Calculated properties

Compound	Symmetry	System	Theory	Result	experiment
Ag3TaTe4	No. 215	-	HSE06	calculated smallest direct gap 2.29 eV; bandgap calculated with spin–orbit coupling (SOC) 1.75 eV; calculated min. direct gap (incl. SOC) 2.25 eV	-
hafnium pyrophosphate	No. 58	-	HSE06	calculated smallest direct gap 6.79 eV; bandgap calculated with spin–orbit coupling (SOC) 6.75 eV; calculated min. direct gap (incl. SOC) 6.75 eV	-
SrTiSi3O9	P-6c2	-	HSE06	calculated smallest direct gap 5.07 eV; bandgap calculated with spin–orbit coupling (SOC) 5.02 eV	-
Pb3(B3O7)(NO3)	Pnma	-	PBEsol	calculated smallest direct gap 3.06 eV	-
BaCe(AsO4)2	No. 147	-	HSE06	calculated smallest direct gap 3.39 eV; bandgap calculated with spin–orbit coupling (SOC) 3.25 eV; calculated min. direct gap (incl. SOC) 3.26 eV	-
La3As5O12	No. 217	-	HSE06	calculated smallest direct gap 4.27 eV; bandgap calculated with spin–orbit coupling (SOC) 4.10 eV	-
RbSeF5	No. 62	-	HSE06	calculated smallest direct gap 6.27 eV; bandgap calculated with spin–orbit coupling (SOC) 6.26 eV	-
ZnCo2S4	Fd-3m	-	HSE06	calculated smallest direct gap 2.49 eV; bandgap calculated with spin–orbit coupling (SOC) 1.70 eV	-
Cs2PdBrCl3	No. 38	-	HSE06	calculated smallest direct gap 3.09 eV; bandgap calculated with spin–orbit coupling (SOC) 3.00 eV	-
K3Mo4O12	No. 148	-	r²SCAN+U	calculated smallest direct gap 2.43 eV	-
gallium(II) sulfide	No. 12	-	HSE06	calculated smallest direct gap 2.77 eV; bandgap calculated with spin–orbit coupling (SOC) 2.73 eV	GaS (2H beta layered hexagonal, P63/mmc): band gap 2.58 eV (300 K, optical absorption); GaS (P63/mmc): smallest direct gap 3.05 eV
orthorhombic GdCoO3	-	-	HSE06	calculated smallest direct gap 3.09 eV	-
zinc pyrovanadate	No. 14	-	HSE06	calculated smallest direct gap 4.47 eV	-
Lu2FeTiO6	No. 2	-	HSE06	calculated smallest direct gap 2.58 eV	-
yttrium oxyorthogermanate	No. 62	-	r2SCAN	calculated smallest direct gap 4.70 eV	-
GeF2	P212121	-	r²SCAN+rVV10	calculated smallest direct gap 4.74 eV	-
C14H8CuN4S2	No. 15	-	r²SCAN+rVV10	calculated smallest direct gap 1.23 eV	-
Cs2ZnGe3Te8	No. 19	structure from r2SCAN with the rVV10 vdW correction	GLLB-SC	calculated smallest direct gap 1.16 eV	band gap 1.07 eV (orthorhombic)
iron(III) tantalate	No. 30	-	r²SCAN+U	calculated smallest direct gap 2.76 eV; bandgap calculated with spin–orbit coupling (SOC) 2.72 eV	-
Sc2O2Te	P21/m	-	HSE06	calculated smallest direct gap 2.47 eV	-
nickel selenate	No. 63	-	HSE06	calculated smallest direct gap 4.87 eV	-
Rb2PaMoO6	I4/mmm	-	HSE06	calculated smallest direct gap 1.69 eV	-
Bi6AtO12	No. 148	-	HSE06	calculated smallest direct gap 1.20 eV; bandgap calculated with spin–orbit coupling (SOC) 0.91 eV	-
RaSi6N8	Imm2	-	HSE06	calculated smallest direct gap 4.95 eV; bandgap calculated with spin–orbit coupling (SOC) 4.57 eV; calculated min. direct gap (incl. SOC) 4.95 eV	-